r2SCAN run on TiVSn4 [I4/mcm] finished: magnetisation = 0.069 T, spin polarisation at Fermi level = -56 %
r2SCAN run on Zr2V4Zn3C3 [C2/c] finished: magnetisation = 0.069 T, spin polarisation at Fermi level = -10 %
r2SCAN+rVV10 run on AgCu2PdCl6 [R-3] finished: magnetisation = 0.056 T, spin polarisation at Fermi level = 100 %
r2SCAN run on Y2Fe17N3 [P63/mmc] finished: magnetisation = 1.87 T, spin polarisation at Fermi level = 25 %; vs observed: saturation magnetisation = 1.46 T (Th2Ni17 type)
r2SCAN run on Ti2NbSb [P4/mmm] finished: magnetisation = 0.037 T, spin polarisation at Fermi level = 21 %
r2SCAN run on TlPdPu2S4 [Cmcm] finished: magnetisation = 0.55 T, spin polarisation at Fermi level = 81 %
r2SCAN+U run on CoTi4(PO4)6 [R-3] finished: magnetisation = 0.080 T
r2SCAN+rVV10 run on Rb2La2PaSe6 [C2/m] finished: magnetisation = 0.030 T
r2SCAN+rVV10 run on AuVTe4 [P21/c] finished: magnetisation = 0.16 T, spin polarisation at Fermi level = 62 %
r2SCAN run on Hf3FeZn2 [Cmmm] finished: magnetisation = 0.027 T, spin polarisation at Fermi level = 50 %
r2SCAN run on La8Ge5S [I-4] finished: magnetisation = 0.048 T, spin polarisation at Fermi level = 35 %
r2SCAN run on KY2Ti2O5S2 [P4/mmm] finished: magnetisation = 0.057 T, spin polarisation at Fermi level = 100 %
r2SCAN run on L21 Ni2MnIn finished: magnetisation = 1.03 T, spin polarisation at Fermi level = -58 %; vs observed: saturation moment per atom = 1.085 μB (low-temperature magnetization)
r2SCAN run on MnFeZn6 [P4/mmm] finished: magnetisation = 0.61 T, spin polarisation at Fermi level = -26 %
r2SCAN run on Gd3Pt [Pnma] finished: magnetisation = 2.40 T, spin polarisation at Fermi level = 20 %
r2SCAN run on Sc6PtTe2 [P-62m] finished: magnetisation = 0.033 T, spin polarisation at Fermi level = -16 %
r2SCAN run on Hf2Co3Zn [R-3m] finished: magnetisation = 0.45 T, spin polarisation at Fermi level = -35 %
r2SCAN run on Y3GeO7 [C2221] finished: magnetisation = 0.084 T
r2SCAN run on ZrCrFe [C2/m] finished: magnetisation = 0.45 T, spin polarisation at Fermi level = 26 %
r2SCAN run on VCo2Pt [P4/mmm] finished: magnetisation = 0.21 T, spin polarisation at Fermi level = -90 %
r2SCAN run on Fe2NiPd [P4/mmm] finished: magnetisation = 1.64 T, spin polarisation at Fermi level = -54 %
r2SCAN run on ScV5Ru6 [Cmmm] finished: magnetisation = 0.21 T, spin polarisation at Fermi level = 40 %
r2SCAN run on ScCo4Au [F-43m] finished: magnetisation = 0.93 T, spin polarisation at Fermi level = -67 %
r2SCAN run on TiCoRhSi [F-43m] finished: magnetisation = 0.45 T, spin polarisation at Fermi level = 100 %
r2SCAN+rVV10 run on RbRe2O2F9 [P2/c] finished: magnetisation = 0.058 T
r2SCAN+rVV10 run on CsKPuBr6 [P-31c] finished: magnetisation = 0.12 T